Q: What does r2SCAN+rVV10 give for Tl6ReCl12 (R-3)?
A: The energy above hull (E_hull) is 134 meV atom⁻¹, the cohesion energy is 3.01 eV/atom, the DOS(EF) is 0.44 per eV per atom, the Sommerfeld parameter γ from the bare DOS at EF is 19.8 mJ/(mol K²), the density ρ is 5.51 g/cc and the formation energy E_f calculated with spin–orbit coupling (SOC) is -0.965 eV/atom.

Q: What does a learned potential, harmonic, on a structure that the potential relaxed and DFT didn't give for Zn4Se3O13 (F-43c, #219)?
A: The MLIP ratio of the top to the bottom of the first phonon gap (1 if gapless) is 1.12, the zero-point energy from a machine-learned potential is 73.9 meV atom⁻¹ and the vibrational contribution to the entropy at T = 298 K (ML potential) is 456 J/(mol K).

Task: estimate the PET-OMAD-S (machine-learned potential) result for intermetallic CuAg (Pmmn, #59).
Answer: lowest optical-branch frequency at the BZ center (negative for an imaginary mode) 77.22 cm⁻¹, mean linear expansion coefficient α at room temperature 17.26 ppm/K, heat-capacity-weighted average of the mode Grüneisen parameters at room temperature 2.433, molar heat capacity at constant pressure and 300 K 49.82 J/(mol K) and 298.15 K entropy 76.06 J/(mol K)

Q: What does DFT (r2SCAN) give for intermetallic LaMg3Pt2 (Immm, #71)?
A: The energy above hull (E_hull) is 88 meV atom⁻¹, the cohesion energy is 4.18 eV/atom, the DOS(EF) is 0.40 per eV per atom, the Sommerfeld parameter γ from the bare DOS at EF is 5.70 mJ/(mol K²), the density ρ is 7.70 g/cc and the formation energy E_f calculated with spin–orbit coupling (SOC) is -0.752 eV/atom.

Q: What does r2SCAN+rVV10 give for a-(SiO2)0.5(BaO)0.33(TiO2)0.17 (remark: a learned potential made the glass)?
A: The vibrational entropy (300 K) is 2.37 k_B per atom and the zero-point energy per atom is 82.5 meV atom⁻¹.

Task: estimate the r2SCAN+rVV10 result for mercury iridium bromide (HgIrBr6) (C2/m, #12).
Answer: energy above hull (E_hull) 55 meV atom⁻¹, cohesion energy 2.50 eV/atom, DOS(EF) 0.33 per eV per atom, Sommerfeld parameter γ from the bare DOS at EF 6.32 mJ/(mol K²), density ρ 6.33 g/cc and formation energy E_f calculated with spin–orbit coupling (SOC) -0.350 eV/atom

In the lab, LaFe2Ge2 (I4/mmm) shows a band gap of 0 eV (a metal, no gap) and a Sommerfeld coefficient of 36 mJ/(mol K²) (from the heat capacity).
Task: estimate the PBEsol+DMFT at 600 K with a fixed double counting, paramagnetic result for lanthanum iron germanide (LaFe2Ge2) (I4/mmm, #139) (double counting: fixed, bands: pbesol, kelvin: 600).
Answer: band gap of the paramagnetic state from DMFT 0.0 eV, mass enhancement m*/m from DFT+DMFT 1.54, DMFT electronic specific heat coefficient per formula unit 12.4 mJ/(mol K²), largest dynamically screened local magnetic moment along a single axis in the paramagnetic phase (DMFT) 0.48 μB and largest instantaneous local magnetic moment along one axis from DMFT 1.83 μB

Task: estimate the r2SCAN+rVV10 result for intermetallic Sr2Pt3AuBi4 (P-4m2, #115).
Answer: energy above hull (E_hull) 64 meV atom⁻¹, cohesion energy 4.19 eV/atom, DOS(EF) 0.37 per eV per atom, Sommerfeld parameter γ from the bare DOS at EF 8.7 mJ/(mol K²), density ρ 11.54 g/cc and formation energy E_f calculated with spin–orbit coupling (SOC) -0.484 eV/atom

Task: estimate the DFT (r2SCAN) result for V4InC2S (P-6m2, #187).
Answer: energy above hull (E_hull) 64 meV atom⁻¹, cohesion energy 5.57 eV/atom, DOS(EF) 0.71 per eV per atom, Sommerfeld parameter γ from the bare DOS at EF 13.44 mJ/(mol K²) and density ρ 6.37 g/cc

Q: What does DFT (r2SCAN) give for titanium palladium phosphide (TiPd5P) (P4/mmm, #123)?
A: The energy above hull (E_hull) is 0.0 meV atom⁻¹, the cohesion energy is 4.70 eV/atom, the DOS(EF) is 0.49 per eV per atom, the Sommerfeld parameter γ from the bare DOS at EF is 8.05 mJ/(mol K²) and the density ρ is 9.71 g/cc.

Experimentally, unstrained Co (P63/mmc) has a Sommerfeld coefficient of 4.5 mJ/(mol K²).
Task: estimate the PBEsol+DMFT result for epsilon-Co (P4132, #213) (under biaxial strain of -3.6% in the (001) plane, other dimensions fixed).
Answer: Sommerfeld coefficient γ 13.16 mJ/(mol K²)

Task: estimate the DFT (r2SCAN) result for intermetallic CaYPdGa (F-43m, #216).
Answer: energy above hull (E_hull) 111 meV atom⁻¹, cohesion energy 3.93 eV/atom, DOS(EF) 0.58 per eV per atom, Sommerfeld parameter γ from the bare DOS at EF 5.44 mJ/(mol K²) and density ρ 5.67 g/cc